{"compound": "PdNi₂Al", "space_group": "P4/mmm, tetragonal", "system": "-0.5% uniaxial strain parallel to [001]", "method": "PBEsol", "volume per atom [Å³ per atom]": 12}
{"compound": "Cu₂ZnSiSe₂Te₂", "space_group": "Fmm2, orthorhombic", "system": "-1% uniaxial strain parallel to [001]", "method": "LDA+U", "volume per atom [Å³ per atom]": 23}
{"compound": "WB₂", "space_group": "Pnma, orthorhombic", "experimental value": "WB2 (P6/mmm): volume = 8.03 Å³/atom (diffraction)", "method": "r2SCAN", "volume per atom [Å³ per atom]": 9}
{"compound": "NdCuW2O8", "space_group": "P-1", "method": "r2SCAN", "volume per atom [Å³ per atom]": 14}